Calculated properties

[r²SCAN+rVV10] LuCoI (P-3m1): nearest neighbours (Co–Co) = 2.27 Å, nearest neighbours (Lu–Co) = 2.85 Å, nearest neighbours (Lu–I) = 3.09 Å
[r2SCAN] Y6PtS4 (Cmcm): calculated band gap with spin-orbit coupling = 0.00 eV
[r2SCAN] Cs2RbBiF6 (Fm-3m), (110) surface, ending in 2 F over Cs2RbBiF2: filled surface states above valence top = 0.14 eV, empty surface states below conduction bottom = 0.50 eV, tensile surface stress averaged over directions = 0.0 N/m
[r²SCAN+rVV10 with HSE06 band edges] ZrGeO4 (001) (I4_1/a)/ScAlN2 (010) (Pmc2_1) [wurtzite (10-10)] interface: valence offset (film less substrate) = -2.62 eV, conduction offset (film less substrate) = -1.01 eV
[r2SCAN] MgPdF6 (P-31c), absolute temperature 600 K: lattice thermal conductivity within one 100 nm grain (a) = 2.7 W/(m K), lattice thermal conductivity within one 100 nm grain (b) = 2.7 W/(m K), lattice thermal conductivity within one 100 nm grain (c) = 4.0 W/(m K)
[PBEsol, at the ground state's structure] SrHCl (strontium hydride chloride) (P4/nmm): estimated depth of Ce³⁺'s 5d level below the conduction band = 0.61 eV
[r²SCAN with HSE06 band edges] Cd4BeS5 (I-4), Cd vacancy (remark: further charges may be stable): zero phonon line (electron capture at charge -1) = 1.33 eV, relaxation energy (electron capture at charge -1) = 0.52 eV, mean phonon energy (electron capture at charge -1) = 19 meV, lower bound on the Huang Rhys factor (electron capture at charge -1) = 27.2, classical barrier to nonradiative capture (electron capture at charge -1) = 0.32 eV, emission peak if radiative (electron capture at charge -1) = 0.81 eV
[r2SCAN] Ni6GeTe2 (I4mm) (remark: metallic, and in good metals electrons carry most of the heat): bulk over shear modulus = 2.67, longitudinal sound speed = 4.60 km/s, transverse sound speed = 2.30 km/s, mean sound speed = 2.58 km/s, Debye temperature = 316 K, minimum lattice thermal conductivity = 0.87 W/(m K)
[r²SCAN+rVV10] Ca4Sb2N (I4/mmm): wavelength (dip in reflectance) = 720 nm, reflectance (dip in reflectance) = 3 %
[PBEsol+DMFT at 600 K with a fixed double counting] Nb3Mn2FeC (Fd-3m), double counting: fixed, bands: pbesol, kelvin: 600: magnetic ions' share of the states at the poorer edge of the gap by DMFT, taken as 0 if there is no gap or a wide band sets it = 0.00 %
[HSE06 with spin-orbit coupling where it matters, at 300 K] Cd2SnSiAs4 (I-4): density-of-states mass of the holes in HSE06 = 0.46 mₑ
[r²SCAN+U+rVV10] C6H10CoN2O8 (C2/c): volume = 9.2 Å³ per atom; vs measured: volume 9.51 Å³/atom (100 K, diffraction)